First-principles data

crystal & space group & method & result & lab value \\
\hline
Al₂S₃ & Cmc2₁, no. 36 & r2SCAN+rVV10 & density 2.30 g/cm³; cohesive energy 4.58 eV/atom & Al2S3 (P61): cohesive energy 4.59 eV per atom (heats of formation); Al2S3 (wurtzite): density 2550 kg/m³, or 2.55 g/cm³ \\
GaCoMn & I4mm, no. 107 & DFT-r2SCAN & bulk modulus 157 GPa & - \\
InAu₅Ag₄ & P4/mmm, no. 123 & DFT-r2SCAN & nearest neighbours (Ag–Ag) 2.85 Å; nearest neighbours (Au–Au) 2.85 Å; nearest neighbours (Au–In) 2.92 Å & - \\
Bi₂CoO₇S & Pbcm, no. 57 & r2SCAN+U+rVV10 and HSE06 & electronic permittivity 3.92; ionic permittivity 12.2; refractive index 1.98; birefringence 0.124; reflectance below the gap 0.108; electronic polarisability 17.6 Å³ per formula unit & - \\
InScLa₂ & I4/mmm, no. 139 & DFT-r2SCAN & states at the Fermi level per eV per atom of its element (La 5d) 1.10; states at the Fermi level per eV per atom of its element (La 4f) 0.11; states at the Fermi level per eV per atom of its element (Sc 3d) 0.80; states at the Fermi level per eV per atom of its element (In 5s) 0.009; states at the Fermi level per eV per atom of its element (In 5p) 0.23 & - \\
In₆P₅As & P4̄m2, no. 115 & GFN1-xTB (tight binding) & lowest optical phonon at the zone centre (negative if imaginary) 31.47 cm⁻¹ & - \\
Rb₂BiI₅O₁₅ & Aem2, no. 39 & DFT-HSE06 & calculated band gap 4.29 eV & - \\
RuTe₂ & Pa3̄, no. 205 & DFT-HSE06 & calculated least direct gap 1.02 eV; calculated band gap with spin-orbit coupling 0.72 eV & band gap 0.39 eV (single crystal, optical absorption) \\
C₃₁H₃₂BrN₃O₃ & P1, no. 1 & r2SCAN+rVV10 & nearest neighbours (C–H) 1.08 Å; nearest neighbours (C–O) 1.23 Å; nearest neighbours (C–N) 1.31 Å; nearest neighbours (C–C) 1.36 Å; nearest neighbours (C–Br) 1.91 Å & - \\
AuSbAs & P3m1, no. 156 & PET-OMAD-S (machine-learned potential) & energy of formation 0.01 eV/atom & - \\
Ga₈P₄As₃Sb & P3m1, no. 156 & AM05 & volume 22.1 Å³/atom & - \\
GaIrCu₂ & P4/mmm, no. 123 & DFT-r2SCAN & electrons per atom (filled shells, Ga 4p) 2.4; band centre from the Fermi level (filled shells, Ga 4p) -4.68 eV & - \\